PET-OMAD-S (machine-learned potential) predicts that cubic strontium fluoride (space group Fm-3m) (remark: without LO-TO splitting) has a highest-frequency Γ mode without LO–TO splitting of 280 cm^-1. In experiments on it, the highest zone-centre phonon is 383 cm⁻¹ (fluorite, 300 K).

r²SCAN+rVV10 gives hexagonal HgO (space group P3121) (remark: without LO-TO splitting) a highest-frequency Γ mode without LO–TO splitting of 586 cm^-1.

GGA-PBEsol predicts that molybdenum phosphide (space group I4$_{1}$md) (remark: without LO-TO splitting) has a highest-frequency Γ mode without LO–TO splitting of 438 cm^-1. Measurements on MoP (P-6m2) find a highest zone-centre phonon of 409 cm⁻¹ (single crystal, Raman at room temperature).

PET-OMAD-S (machine-learned potential) predicts that ordered Ga$_{0.75}$Al$_{0.25}$As (space group P-4m2) (remark: without LO-TO splitting) has a highest-frequency Γ mode without LO–TO splitting of 368 cm^-1.

r²SCAN predicts that KInO$_{4}$H$_{4}$ (space group I-4) (remark: without LO-TO splitting) has a highest-frequency Γ mode without LO–TO splitting of 3412 cm^-1.

GGA-PBEsol gives ordered Zr$_{0.75}$Hf$_{0.25}$ (space group Pm-3m) (remark: without LO-TO splitting) a highest-frequency Γ mode without LO–TO splitting of 180 cm^-1.

GGA-PBEsol gives WC-type tantalum carbide (remark: without LO-TO splitting) a highest-frequency Γ mode without LO–TO splitting of 522 cm^-1.

GGA-PBEsol predicts that rock-salt cesium chloride (space group Fm-3m) (remark: without LO-TO splitting) has a highest-frequency Γ mode without LO–TO splitting of 98 cm^-1. Experimentally, CsCl (Pm-3m) has a highest zone-centre phonon of 101 cm⁻¹ (film, far-infrared transmission).

r²SCAN gives BiK$_{3}$F$_{6}$ (space group Fm-3m) (remark: without LO-TO splitting) a highest-frequency Γ mode without LO–TO splitting of 490 cm^-1.

GGA-PBEsol predicts that khatyrkite (CuAl$_{2}$) (remark: without LO-TO splitting) has a highest-frequency Γ mode without LO–TO splitting of 324 cm^-1.

GGA-PBEsol predicts that CdSnS2 (space group P-6m2) (remark: without LO-TO splitting) has a highest-frequency Γ mode without LO–TO splitting of 226 cm^-1.

MACE-MPA-0 (machine-learned potential) gives MoSi2-type Ti2Pd (space group I4/mmm) (remark: without LO-TO splitting) a highest-frequency Γ mode without LO–TO splitting of 322 cm^-1.

GGA-PBEsol predicts that rock-salt tin telluride (space group Fm-3m) (remark: doubtful; without LO-TO splitting) has a highest-frequency Γ mode without LO–TO splitting of 27 cm^-1. In the lab, SnTe (Fm-3m) shows a zone-centre TO phonon of 3.2 meV, or 25.8 cm⁻¹ (rock salt, 4 K).

r²SCAN gives Na3AsF6 (space group C2/m) (remark: without LO-TO splitting) a highest-frequency Γ mode without LO–TO splitting of 675 cm^-1.

r²SCAN predicts that zinc hexafluorostannate (space group R-3) (remark: without LO-TO splitting) has a highest-frequency Γ mode without LO–TO splitting of 617 cm^-1.

r²SCAN+rVV10 predicts that SnCdGeS$_{4}$ (space group I-4) (remark: without LO-TO splitting) has a highest-frequency Γ mode without LO–TO splitting of 389 cm^-1.